Calculated properties

Task: estimate the DFT-LDA result for iron(II) oxide (P63mc) (at the lattice parameters of CoO).
Answer: mean density of states in a window of roughly ±0.2 eV centred on E_F 1.197 states/eV per atom, Fermi-surface average of v_F 1.787 10⁵ m/s, spin polarisation of the electronic states near the Fermi level -36.78 % and highest spin moment of any atom 1.805 μB
In the lab, FeO (Fm-3m) shows an ordered moment of 4.03 μB (for Fe, for the composition Fe₀.₉₉O, at 8 K, by neutron diffraction, on a powder).

Task: estimate the r2SCAN meta-GGA result for ScGa2Al6 (C2/m).
Answer: lightness in the CIE L*a*b* color space 90, CIELAB a* (+ red, − green) 0.00, b* -1 and C* 1

Task: estimate the r2SCAN + spin-orbit coupling result for YMgCuP2 (P3m1) (remark: The undoped crystal's own electrons and holes change the coefficient by 10 μV/K or more up to 10¹⁹ per cm³ at 600 K and up to 10¹⁹ at 900 K, and the second set's often at heavier doping and lower temperature too. Those values hang on the gap, and on giving electrons and holes the same relaxation time. r2SCAN usually makes a gap too narrow. HSE06 gives these bands a gap of 0.77 eV).
Answer: undoped conductivity σ divided by scattering time τ at room temperature 0.0017 ×10¹⁸ per Ω m s, undoped conductivity σ divided by scattering time τ at 600 K 0.20 ×10¹⁸ per Ω m s and undoped conductivity σ divided by scattering time τ at 900 K 1.2 ×10¹⁸ per Ω m s

Q: What does r2SCAN meta-GGA give for EuPdH3 (Pm-3m)?
A: The interband ε_2 at 3 eV is 4.1 and the interband ε_2 at 5 eV is 4.3.

Task: estimate the r2SCAN meta-GGA result for Ni2H (P-3m1).
Answer: lightness in the CIE L*a*b* color space 84, CIELAB a* (+ red, − green) -1, b* 4 and C* 4

Task: estimate the DFT (PBEsol) result for Co5Ir (Amm2).
Answer: current-weighted MFP at room temperature 4.9 nm and current spin polarization (majority spin positive) 15 %

Task: estimate the r2SCAN+U result for Rb4Mn3F10 (I4/mmm).
Answer: computed bandgap energy 4.2 eV

Task: estimate the HSE12s result for dimanganese nitride (P63/mmc) (under biaxial strain of +3.6% in the (0001) plane).
Answer: lowest zone-center optical phonon frequency (negative if imaginary) 118.5 1/cm

Q: What does r2SCAN meta-GGA give for CeZnSbO (P4/nmm)?
A: The Ce 5d contribution to N(E_F) in states per eV per Ce atom is 0.002, the Ce 4f contribution to N(E_F) in states per eV per Ce atom is 0.11, the Zn 3d contribution to N(E_F) in states per eV per Zn atom is 0.00, the Sb 5s contribution to N(E_F) in states per eV per Sb atom is 0.00, the Sb 5p contribution to N(E_F) in states per eV per Sb atom is 0.004 and the O 2p contribution to N(E_F) in states per eV per O atom is 0.003.

Q: What does r2SCAN meta-GGA give for Sc3Cu4Ge4 (Immm)?
A: The bulk modulus B_0 is 118 GPa.

Q: What does r2SCAN meta-GGA give for Y3Co2Pt (P4/mmm)?
A: The 4d orbital population per Y atom (occupied states) is 2.2, the centre of gravity of the occupied Y 4d states with respect to the Fermi energy is -2.06 eV, the 5d orbital population per Pt atom (occupied states) is 9.0, the centre of gravity of the occupied Pt 5d states with respect to the Fermi energy is -3.53 eV, the 3d orbital population per Co atom (occupied states) is 7.8 and the centre of gravity of the occupied Co 3d states with respect to the Fermi energy is -1.73 eV.

Q: What does r2SCAN meta-GGA give for BaLaMg2Ru (P4/mmm)?
A: The abs(C_Q) for La is 84.6 MHz, the highest pure quadrupole resonance frequency of lanthanum is 18.1 MHz, the EFG tensor eigenvalue V_zz for Mg is -3.11 ×10²¹ V/m², the Mg quadrupolar asymmetry parameter η_Q is 0.18, the abs(C_Q) for Mg is 15.0 MHz and the highest pure quadrupole resonance frequency of magnesium is 4.47 MHz.